Computed values

compound	symmetry	case	theory	remark	result	experimental value
TlSbO3	R-3	-	rev-vdW-DF2	-	calculated density 6.86 g cm⁻³	-
bct indium	-	under 1.5 GPa pressure	r2SCAN meta-GGA	doubtful	product of resistivity and electron mean free path in the ab plane 6.958 10⁻¹⁶ Ω m²; ρλ product along [001] 6.916 10⁻¹⁶ Ω m²	-
WIr2Al	P4/mmm	-	PET-MAD-S 1.6 (machine-learned potential)	without LO-TO splitting	highest Γ-point phonon frequency 345 cm^-1	-
LaCoIn5	P4/mmm	-	PBEsol+DMFT at 600 K with a fixed double counting	-	share of the density of states projected onto magnetic ions at the poorer gap edge in dynamical mean-field theory (0 if there is no gap or a wide band sets it) 0.0 %	-
D022 titanium trialuminide	-	under 3 GPa pressure	DFT (PBEsol)	-	Debye temperature ΘD from the average sound velocity 700.8 K	TiAl3 (I4/mmm) at ambient pressure: Debye temperature 681 K (single crystal, 295 K, from elastic constants, ultrasonic velocities)
TiPt2Al	P4mm	-	DFT (PBEsol)	-	volume 15.4 A^3/atom	-
TlMn3O6	C2/m	-	r2SCAN+rVV10	-	maximum local moment m_max 3.16 Bohr magnetons; saturation magnetization 0.00 T; energetic preference for ferromagnetism over the lowest-lying alternative ordering -47 meV per magnetic atom	-
NaCl-type tin arsenide	-	under 4.5 GPa pressure	PET-MAD-S 1.6 (machine-learned potential)	-	volume 22.5 A^3/atom	-
ZrTaN2	P63/mmc	-	DFT (PBE)	-	net magnetization 0.00 μ_B/atom	-
tantalum oxytrifluoride (TaOF3)	I-43m	-	r2SCAN+D4	-	enthalpy of formation -3.31 eV/atom	-
α-gallium(III) nitride	-	uniaxially strained by -3% along [0001]	r2SCANh	-	computed band gap Eg 3.14 eV	unstrained GaN (wurtzite, P63mc): band gap 3.4 eV (at Γ)
BaFe2O2S2	Fmmm	-	r2SCAN meta-GGA	-	enthalpy of formation -1.59 eV/atom	-
MgZr	Pm-3m	-	r2SCAN meta-GGA	-	calculated density 4.39 g cm⁻³; cohesive energy (E_coh) 3.62 eV/atom; total density of states (TDOS) at EF 0.48 per eV per atom	-
ZrRe4B4	P42/n	-	r2SCAN meta-GGA	-	calculated density 12.91 g cm⁻³; decomposition energy ΔEd (compound minus competing phases) 197 meV/atom; cohesive energy (E_coh) 7.07 eV/atom; total density of states (TDOS) at EF 0.42 per eV per atom	-
Al2Cu	P-3m1	-	SevenNet-0 (machine-learned potential)	-	volume 14.6 A^3/atom	Al2Cu (I4/mcm): volume 14.96 Å³/atom (diffraction)
Ca2NbN3	Cmc21	-	r2SCAN with spin-orbit coupling	-	VB-edge spin splitting Δv from r2SCAN 6 meV; spin splitting at the bottom of the conduction band with the r2SCAN meta-GGA 0.000 meV; r²SCAN conduction-band-edge Rashba constant 0.01 eV Å; valley splitting Δv of the valence band edge at the r²SCAN level 6 meV	-
Al3PSb2	I-4m2	+1.12% shear strain between [001] and [100]	DFT (PBEsol)	-	computed smallest direct gap 0.762 eV	-
Ti(SCN)2Cl2	P-1	-	r2SCAN+D4	-	volume 21.9 A^3/atom	-
magnesium hydride (MgH2)	I41/amd	-	r2SCAN meta-GGA	-	shear modulus G 22 GPa; Young's modulus 56 GPa	-
TiNb2Ru3	P4/mmm	-	DFT (PBE)	-	electronic density of states near the Fermi level (within about 0.2 eV) 0.972 states/eV per atom	-
NaCl-type strontium selenide	-	-	HSE06@PBE	-	computed band gap Eg 3.08 eV	band gap 3.81 eV (NaCl type, single crystal, 2 K, indirect, X conduction band to Γ valence band)
TaMoN	P3m1	-	r2SCAN meta-GGA	doubtful	phonon resistivity ρph perpendicular to c at T = 300 K 72.21 micro-ohm cm; phonon-limited electrical resistivity ρc at 300 K 47.88 micro-ohm cm; EPC constant λ 2.474; electronic mean free path at T = 300 K 1.248 nm	-
potassium nitrate (KNO3)	R3m	under 16 GPa pressure	DFT (PBEsol)	-	lowest optical phonon frequency at Γ (imaginary shown as negative) 228.0 cm^-1; mean phonon thermal conductivity κph at a temperature of 300 K 5.174 W/(m·K); lattice thermal conductivity perpendicular to the c axis at 300 K 5.783 W/(m·K); lattice thermal conductivity in the c direction at 300 K 3.956 W/(m·K); average lattice thermal conductivity of the isotopically pure crystal at 300 K 5.188 W/(m·K)	KNO3 (Pnma) at ambient pressure: thermal conductivity 2.1 W/(m K) (polycrystal, 273 K, pressed at 8000 atm), thermal conductivity 2.09 W/(m K) (polycrystal, 273 K, pressed compact), thermal conductivity 2.1 W/(m K) (273 K, sample pressed at 8000 atm)
LiMg2B4	Immm	-	r2SCAN meta-GGA	-	calculated density 2.15 g cm⁻³; cohesive energy (E_coh) 4.28 eV/atom; total density of states (TDOS) at EF 0.244 per eV per atom	-
sodium tetrahydroborate (NaBH4)	P42/nmc	-	PET-MAD corrected by r2SCAN, by classical dynamics	-	Na diffusion activation energy Ea (2% of Na sites vacant, MD with a DFT-corrected MLIP) 0.49 eV	-
Ba2DyTaO6	I4/m	temperature: 800	PET-OMat, by classical dynamics at 300 K	-	linear thermal expansivity at 300 K by molecular dynamics using a universal machine-learned force field 9.5 10⁻⁶/K	-
MgSn(CO3)2	R-3	-	r2SCAN meta-GGA	-	bulk modulus B 92 GPa	-
PdSiTe	P213	temperature: 300, grain: 50	Boltzmann equation in PET-MAD (on a structure that the potential relaxed and DFT didn't)	-	MLIP-BTE mean free path Λ50 at 50% thermal conductivity accumulation at 300 K 141.4 nm; orientationally averaged lattice thermal conductivity κ_lat with grain-boundary scattering (d = 50 nm, T = 300 K, ML potential, BTE) 5.2 W/(m·K)	-
CsKAsP2	Fmmm	-	r2SCAN+rVV10 with independent particles and HSE06's gap	-	independent-particle electronic dielectric constant 6.74; polarization anisotropy of the absorption onset 0.60 eV; absorption coefficient at 589 nm 41.80 per μm	-
FeCo2Ni	P4/mmm	Zn incorporated on the Ni sublattice, x_Zn = 25%	DFT (PBEsol)	-	electronic density of states near the Fermi level (within about 0.4 eV) 0.917 states/eV per atom; spin polarization around the Fermi energy -57.20 %; total magnetization of the cell 25.11 Bohr magnetons; largest on-site spin moment 2.668 Bohr magnetons	-
NiAsP7	C2/m	-	r2SCAN+rVV10	-	enthalpy of formation -0.11 eV/atom	-
GaHf2AsTe2	P-4m2	-	phonons alone in r2SCAN, at 300 K	-	300 K mean free path of conduction electrons 22.1 nm	-